[r2SCAN+U] CaSc2VO6 (P1), at 300 K: lattice thermal conductivity κL in the a direction = 6.0 W m-1 K-1, b-direction phonon thermal conductivity kph = 5.8 W m-1 K-1, κph ∥ c = 5.7 W m-1 K-1
[r²SCAN] Sc4SnCBi (Cmcm) (remark: metallic, and in good metals electrons carry most of the heat): B/G ratio = 1.69, longitudinal elastic wave velocity (vl) = 5.01 km s⁻¹, shear-wave speed cs = 2.88 km s⁻¹, Debye velocity = 3.20 km s⁻¹, ΘD = 342 K, κph,min = 0.77 W m-1 K-1
[r²SCAN] TiVGeC (P63mc): magnetic transition temperature (MFA) = 109 K, Weiss temperature = 109 K, magnon energy bandwidth = 148 meV
[r²SCAN] GdYbAgS3 (C2/m): silver 4d density of states at the Fermi energy per eV per silver atom = 0.002, gadolinium 5d density of states at the Fermi energy per eV per gadolinium atom = 0.024, gadolinium 4f density of states at the Fermi energy per eV per gadolinium atom = 0.003, ytterbium 5d density of states at the Fermi energy per eV per ytterbium atom = 0.012, ytterbium 4f density of states at the Fermi energy per eV per ytterbium atom = 2.36, sulfur 3p density of states at the Fermi energy per eV per sulfur atom = 0.007
[r²SCAN] La5PdAg2 (Pbam): real permittivity ε′ at 633 nm = -9.2, imaginary permittivity ε″ at 633 nm = 18
[PBEsol+DMFT at 600 K with a fixed double counting, paramagnetic] YSc2Fe4Ni2Si6 (I4/mmm), double counting: fixed, bands: pbesol, kelvin: 600: paramagnetic DMFT band gap = 0.0 eV, correlation-induced mass enhancement calculated with DMFT = 2.40, Sommerfeld coefficient γ per formula unit from DMFT = 107.8 mJ/(mol K²), maximum persistent local magnetic moment along one axis in the paramagnetic state (DMFT) = 1.29 μB, largest instantaneous local magnetic moment along one axis from DMFT = 2.07 μB
[r²SCAN] calcite-type AlBO3 (R-3c): frequency of the strongest Raman-active phonon = 936 1/cm, area percentage of the strongest Raman peak = 85, Raman efficiency dS/dΩ of the most intense line = 17 ×10⁻⁹ per cm per sr, spectrally integrated Raman efficiency (all bands) = 20 ×10⁻⁹ per cm per sr, average electronic contribution to the dielectric constant = 3.04
[r2SCAN+rVV10] C16H16CuN4O8 (P-1): mean atomic volume = 9 Å3/atom; vs experiment: volume = 9.43 Å³/atom (293 K, diffraction)
[r2SCAN+rVV10] BiZnO2F (P21/m): magnitude of CQ(Zn) = 10.1 MHz, highest ν_NQR(Zn) = 2.99 MHz, Vzz(F) = 5.38 ×10²¹ V/m², η of the EFG at F = 0.47
[PBEsol] FeCo2Al (P4/mmm), on the lattice of FeCo2Sn: orbital contribution to the magnetic moment of the most magnetic element = 0.065 μB
[r²SCAN] La2Al2Si (Cmcm): average QTAIM charge of La = 1.28 e, average QTAIM charge of Al = -0.18 e, average QTAIM charge of Si = -2.20 e
[r²SCAN] Hg3SnSe2Te2 (P4mm): electronic density of states near the Fermi level (within about 0.2 eV) = 0.381 states/eV per atom